{"formula": "rock-salt ScSe", "xc": "r2SCAN+rVV10, harmonic", "r2SCAN first phonon gap ω_top/ω_bottom (no gap = 1)": 1, "zero-point vibrational energy (ZPVE) from the r2SCAN meta-GGA [meV per atom]": 29.4, "phonon entropy at 298 K calculated with r2SCAN [J/(mol K)]": 69.4}
{"formula": "orthorhombic intermetallic Hf3Ga4", "sg": "Cmcm", "xc": "DFT (r2SCAN)", "convex hull distance ΔE_hull [meV per atom]": 51, "atomization energy per atom [eV/atom]": 4.87, "N(EF) [per eV per atom]": 0.43, "γ_bare [mJ/(mol K²)]": 7.07, "ρ_calc [g/cc]": 10.82, "spin-orbit-corrected formation energy per atom [eV/atom]": -0.522}
{"formula": "triclinic mercury indium bromide Hg4InBr", "sg": "P-1", "xc": "DFT (r2SCAN)", "atomization energy per atom [eV/atom]": 1.14, "N(EF) [per eV per atom]": 0.11, "γ_bare [mJ/(mol K²)]": 1.50, "ρ_calc [g/cc]": 9.27, "spin-orbit-corrected formation energy per atom [eV/atom]": -0.187}
{"formula": "CaMnGe", "sg": "P4/nmm", "xc": "DFT (r2SCAN)", "isochoric heat capacity CV at T = 50 K [J/(mol K)]": 18.9, "isochoric heat capacity CV at T = 100 K [J/(mol K)]": 48.3, "isochoric heat capacity CV at T = 200 K [J/(mol K)]": 66.3, "isochoric heat capacity CV at T = 298 K [J/(mol K)]": 70.8, "isochoric heat capacity CV at T = 600 K [J/(mol K)]": 73.8, "isochoric heat capacity CV at T = 1000 K [J/(mol K)]": 74.4}
{"formula": "orthorhombic NiSbAs", "sg": "Pmn2_1", "case": "element: Sb", "xc": "PBEsol, harmonic, at constant volume", "constant-volume heat capacity at 298 K (PBEsol, harmonic approximation) [J/(mol K)]": 70.5}
{"formula": "tetragonal intermetallic Ca5Ag2Sn", "sg": "I4/mcm", "xc": "DFT (r2SCAN)", "convex hull distance ΔE_hull [meV per atom]": 15, "atomization energy per atom [eV/atom]": 2.87, "N(EF) [per eV per atom]": 0.45, "γ_bare [mJ/(mol K²)]": 8.40, "ρ_calc [g/cc]": 3.69, "spin-orbit-corrected formation energy per atom [eV/atom]": -0.440}
{"formula": "tetragonal copper gallium tin selenide CuGaSnSe4", "sg": "I-4", "xc": "r2SCAN+rVV10", "isochoric heat capacity CV at T = 50 K [J/(mol K)]": 64.4, "isochoric heat capacity CV at T = 100 K [J/(mol K)]": 119.0, "isochoric heat capacity CV at T = 200 K [J/(mol K)]": 156.1, "isochoric heat capacity CV at T = 298 K [J/(mol K)]": 165.9, "isochoric heat capacity CV at T = 600 K [J/(mol K)]": 172.2, "isochoric heat capacity CV at T = 1000 K [J/(mol K)]": 173.6}
{"formula": "orthorhombic intermetallic Y4NiPt3", "sg": "Pmm2", "xc": "DFT (r2SCAN)", "convex hull distance ΔE_hull [meV per atom]": 8, "atomization energy per atom [eV/atom]": 5.87, "N(EF) [per eV per atom]": 0.70, "γ_bare [mJ/(mol K²)]": 13.20, "ρ_calc [g/cc]": 9.56, "spin-orbit-corrected formation energy per atom [eV/atom]": -1.078}
{"formula": "orthorhombic intermetallic Sc3ZrTi2Co6", "sg": "Cmmm", "xc": "PBEsol+DMFT", "electronic specific heat coefficient Cel/T [mJ/(mol K²)]": 50.60}
{"formula": "amorphous In5Se95", "xc": "r2SCAN+rVV10", "remark": "a learned potential made the glass", "vibrational entropy at 300 K [k_B per atom]": 5.40, "zero-point energy per atom [meV per atom]": 23.7}
{"formula": "amorphous CoAlSiB (atomic ratio Co:Al:Si:B = 60:19:7:14)", "xc": "DFT (r2SCAN)", "remark": "a learned potential made the glass", "vibrational entropy at 300 K [k_B per atom]": 2.91, "zero-point energy per atom [meV per atom]": 50.2}
{"formula": "amorphous FeNiZrB (atomic ratio Fe:Ni:Zr:B = 41:30:7:22)", "xc": "DFT (r2SCAN)", "remark": "a learned potential made the glass", "vibrational entropy at 300 K [k_B per atom]": 3.07, "zero-point energy per atom [meV per atom]": 48.8}
{"formula": "triclinic ordered TaAs0.5P1.5", "sg": "P1", "xc": "PET-OMAD-S (machine-learned potential)", "αV/3 (300 K) [ppm/K]": 5.885, "average Grüneisen parameter at 300 K": 1.177, "constant-pressure heat capacity (Cp) at 300 K [J/(mol K)]": 66.90, "entropy at 298.15 K [J/(mol K)]": 76.23}
{"formula": "tetragonal barium palladium antimonide BaPd5Sb4", "sg": "I-4", "case": "element: Ba", "xc": "r2SCAN, harmonic", "r2SCAN first phonon gap ω_top/ω_bottom (no gap = 1)": 1, "zero-point vibrational energy (ZPVE) from the r2SCAN meta-GGA [meV per atom]": 22.1, "phonon entropy at 298 K calculated with r2SCAN [J/(mol K)]": 432, "r2SCAN Ba-projected mean phonon frequency ⟨ω⟩ [cm⁻¹]": 57, "⟨F⟩_Ba (r²SCAN) [N/m]": 28, "RMS displacement of Ba along one axis at 0 K (r2SCAN) [Å]": 0.0487}
{"formula": "La4P2SeBr", "sg": "P2/m", "xc": "r2SCAN+rVV10", "convex hull distance ΔE_hull [meV per atom]": 0.0, "atomization energy per atom [eV/atom]": 5.51, "N(EF) [per eV per atom]": 0.43, "γ_bare [mJ/(mol K²)]": 8.08, "ρ_calc [g/cc]": 5.74}
{"formula": "cubic ytterbium nickel silicide Yb3Ni6Si2", "sg": "Im-3m", "xc": "DFT (r2SCAN)", "convex hull distance ΔE_hull [meV per atom]": 0.0, "atomization energy per atom [eV/atom]": 4.49, "N(EF) [per eV per atom]": 1.13, "γ_bare [mJ/(mol K²)]": 29.3, "ρ_calc [g/cc]": 9.45, "spin-orbit-corrected formation energy per atom [eV/atom]": -0.574}
{"formula": "tetragonal nickel gallium germanide Ni15GaGe4", "sg": "P4/mmm", "xc": "DFT (r2SCAN)", "convex hull distance ΔE_hull [meV per atom]": 0.0, "atomization energy per atom [eV/atom]": 4.66, "N(EF) [per eV per atom]": 0.53, "γ_bare [mJ/(mol K²)]": 24.8, "ρ_calc [g/cc]": 9.33}
{"formula": "Ba5S4Br", "sg": "Immm", "xc": "r2SCAN+rVV10", "convex hull distance ΔE_hull [meV per atom]": 11, "atomization energy per atom [eV/atom]": 4.84, "N(EF) [per eV per atom]": 0.25, "γ_bare [mJ/(mol K²)]": 5.9, "ρ_calc [g/cc]": 4.52}
{"formula": "rhombohedral indium zirconium sulfide InZrS2", "sg": "R3m", "xc": "DFT (r2SCAN)", "convex hull distance ΔE_hull [meV per atom]": 46, "atomization energy per atom [eV/atom]": 4.80, "N(EF) [per eV per atom]": 0.49, "γ_bare [mJ/(mol K²)]": 4.64, "ρ_calc [g/cc]": 4.78}
{"formula": "orthorhombic intermetallic ScIn2", "sg": "Pnma", "xc": "DFT (r2SCAN)", "convex hull distance ΔE_hull [meV per atom]": 53, "atomization energy per atom [eV/atom]": 3.36, "N(EF) [per eV per atom]": 0.70, "γ_bare [mJ/(mol K²)]": 4.92, "ρ_calc [g/cc]": 6.63}
{"formula": "tetragonal intermetallic FeIr2", "sg": "I4/mmm", "xc": "DFT (r2SCAN)", "convex hull distance ΔE_hull [meV per atom]": 70, "atomization energy per atom [eV/atom]": 6.38, "N(EF) [per eV per atom]": 0.85, "γ_bare [mJ/(mol K²)]": 6.00, "ρ_calc [g/cc]": 18.01, "spin-orbit-corrected formation energy per atom [eV/atom]": -0.078}
{"formula": "C15 GdIr2", "expt.": "formation enthalpy -210 kJ/mol (powder, direct synthesis calorimetry)", "xc": "DFT (r2SCAN)", "convex hull distance ΔE_hull [meV per atom]": 0.0, "atomization energy per atom [eV/atom]": 6.92, "N(EF) [per eV per atom]": 0.45, "γ_bare [mJ/(mol K²)]": 3.18, "ρ_calc [g/cc]": 16.62, "spin-orbit-corrected formation energy per atom [eV/atom]": -0.838}
{"formula": "sarcopside-type Co3(PO4)2", "xc": "r2SCAN+U", "isochoric heat capacity CV at T = 50 K [J/(mol K)]": 29, "isochoric heat capacity CV at T = 100 K [J/(mol K)]": 90, "isochoric heat capacity CV at T = 200 K [J/(mol K)]": 172, "isochoric heat capacity CV at T = 298 K [J/(mol K)]": 220, "isochoric heat capacity CV at T = 600 K [J/(mol K)]": 285, "isochoric heat capacity CV at T = 1000 K [J/(mol K)]": 308}
{"formula": "monoclinic magnesium copper gold arsenide Mg2CuAuAs2", "sg": "Pm", "xc": "DFT (r2SCAN)", "convex hull distance ΔE_hull [meV per atom]": 61, "atomization energy per atom [eV/atom]": 3.16, "N(EF) [per eV per atom]": 0.03, "γ_bare [mJ/(mol K²)]": 0.36, "ρ_calc [g/cc]": 6.86, "spin-orbit-corrected formation energy per atom [eV/atom]": -0.417}
{"formula": "tetragonal intermetallic Sc4Co3Ni", "sg": "P4/mmm", "xc": "DFT (r2SCAN)", "convex hull distance ΔE_hull [meV per atom]": 0.0, "atomization energy per atom [eV/atom]": 4.72, "N(EF) [per eV per atom]": 0.35, "γ_bare [mJ/(mol K²)]": 6.72, "ρ_calc [g/cc]": 5.52}
{"formula": "Sr2CaTe3", "sg": "P-3m1", "xc": "PET-OMAD-S (machine-learned potential)", "entropy at 298.15 K [J/(mol K)]": 265.14}
{"formula": "tetragonal intermetallic LaCu9Al4", "sg": "I4/mcm", "xc": "DFT (r2SCAN)", "convex hull distance ΔE_hull [meV per atom]": 0.0, "atomization energy per atom [eV/atom]": 4.13, "N(EF) [per eV per atom]": 0.44, "γ_bare [mJ/(mol K²)]": 14.6, "ρ_calc [g/cc]": 6.81}
{"formula": "Y2Fe3CoSi4", "sg": "P4/nmm", "case": "double counting: fixed, bands: r2scan, kelvin: 600", "xc": "r2SCAN+DMFT at 600 K with a fixed double counting", "smaller of the magnetic-ion shares of the valence and conduction band edge states in DMFT, taken as 0 when no gap exists or a wide band sets it [%]": 0.00, "electronic heat capacity coefficient by DMFT [mJ/(mol K²)]": 54}
{"formula": "hexagonal calcium nickel germanide CaNi3Ge2", "sg": "P6/mmm", "xc": "DFT (r2SCAN)", "convex hull distance ΔE_hull [meV per atom]": 41, "atomization energy per atom [eV/atom]": 4.40, "N(EF) [per eV per atom]": 0.71, "γ_bare [mJ/(mol K²)]": 10.08, "ρ_calc [g/cc]": 6.73}
{"formula": "orthorhombic calcium indium selenide CaIn2Se4", "sg": "Cccm", "xc": "r2SCAN+rVV10", "isochoric heat capacity CV at T = 50 K [J/(mol K)]": 73.5, "isochoric heat capacity CV at T = 100 K [J/(mol K)]": 128.1, "isochoric heat capacity CV at T = 200 K [J/(mol K)]": 160.3, "isochoric heat capacity CV at T = 298 K [J/(mol K)]": 168.0, "isochoric heat capacity CV at T = 600 K [J/(mol K)]": 172.9, "isochoric heat capacity CV at T = 1000 K [J/(mol K)]": 174.3}
{"formula": "monoclinic intermetallic TiPd6Zn5", "sg": "P2/m", "xc": "DFT (r2SCAN)", "convex hull distance ΔE_hull [meV per atom]": 15, "atomization energy per atom [eV/atom]": 3.65, "N(EF) [per eV per atom]": 0.34, "γ_bare [mJ/(mol K²)]": 9.5, "ρ_calc [g/cc]": 9.89}
{"formula": "MgZrCo2", "sg": "Fm-3m", "xc": "PBEsol+DMFT", "electronic specific heat coefficient Cel/T [mJ/(mol K²)]": 4.192}